Within DFT (PBEsol), Fe3Ir2PdNi6 (Pmm2) is found to have a mean atomic volume of 12 Å³ per atom.
The Va_Ta defect in TaVO5 (P21/c) (site 4e, (x, y, z) = (0.44, 0.75, 0.8), μ limit with the lowest defect E_form) was studied in r²SCAN with HSE06 band edges (remark: further charges may be stable), where its ΔE_f(q = -4) with the Fermi energy at the VBM equals 16.65 eV and its ΔE_f(q = -5) with the Fermi energy at the VBM equals 18.59 eV.
Au5Zn2In (Cmmm) was studied in DFT (r2SCAN), where its formation energy per atom equals -0.2 eV/atom.
InPO4 (Pnma) was studied in DFT (r2SCAN), where its electron polaron coupling constant α equals 2.35, its E_b (electron polaron) equals 136 meV, its polaron-renormalized electron effective mass equals 0.66 m₀ and its average LO phonon energy equals 56 meV.
Cu3In (Pmmn) was studied in DFT (r2SCAN), where its R(450 nm) equals 42 %, its R(550 nm) equals 53 %, its R(633 nm) equals 87 % and its R(650 nm) equals 89 %.
TaNiCo4 (F-43m) was studied in EAM (force field), where its softest optical mode frequency at q = 0 (negative if unstable) equals -54.51 1/cm.
Within DFT (r2SCAN), Ba4IrGa3 (Pmm2) is found to have a real part ε_1 of the complex permittivity for 633 nm light of 1.7 and an ε_2 at 633 nm of 14.
CaLaFeO4 (C2221) was studied in r²SCAN+U shifted to the HSE06 gap, where its long-wavelength refractive index equals 2.10, its high-frequency dielectric constant ε_∞ equals 4.40, its index of refraction at 589 nm equals 2.16, its Δn (long-wavelength limit) equals 0.010, its birefringence at 589 nm equals 0.006 and its Abbe number V_d equals 23.
full-Heusler ScPt2Sn was studied in DFT (r2SCAN), where its crystallographic density D_x equals 12.97 g/cm^3, its signed distance to the hull of all other phases (positive above) equals 96 meV/atom, its E_coh per atom equals 5.57 eV/atom and its density of states at the Fermi level equals 0.47 per eV per atom.
Within r²SCAN with HSE06 band edges, the Co_Cu defect in 3R-LaCuO2 is found to have a PL FWHM (300 K, electron capture, initial charge +1) of 0.47 eV.
The (0 0 1) face of ScNbGe (I4/mmm) (14.8 Å thick film) was studied in HSE12, where its electron work function equals 2.8 eV.
Zr5Fe2 (C2/c) was studied in DFT (r2SCAN) (remark: metallic, and in good metals electrons carry most of the heat), where its B/G equals 3.06, its speed of sound (longitudinal) equals 4.47 km/s, its transverse speed of sound equals 2.13 km/s, its average elastic wave velocity v_m equals 2.40 km/s, its Debye temp. equals 264 K and its κ_L,min equals 0.66 W m-1 K-1.
Within DFT (r2SCAN), AgCuF6 (R-3) (for T = 300 K) is found to have a phonon thermal conductivity (κ_ph) of 9.3 W m-1 K-1, a k_L (no isotope scattering) of 9.3 W m-1 K-1, a κ_lat (grain size 100 nm) of 6.6 W m-1 K-1, a lattice contribution to the thermal diffusivity of 3.3 mm²/s, a volumetric heat capacity at constant volume of 2.80 MJ/(m³ K) and an anharmonic phonon linewidth as a percentage of phonon frequency (weighted by heat capacity) of 1.9.
Bi2S2Se (Immm) was studied in DFT (r2SCAN), where its calculated minimum direct band gap equals 1.177 eV.
Within r²SCAN shifted to the HSE06 gap, LaAgOS (P4bm) is found to have a refractive index for 589 nm light polarised normal to the c axis of 2.59 and a c-axis refractive index at 589 nm of 2.61.
Within r²SCAN-L, bromellite (BeO) (applied [0001]–[1-100] shear of +3.6%) is found to have a calculated minimum direct band gap of 7.979 eV. In experiments on unstrained BeO (wurtzite, P63mc), the band gap is 10.6 eV.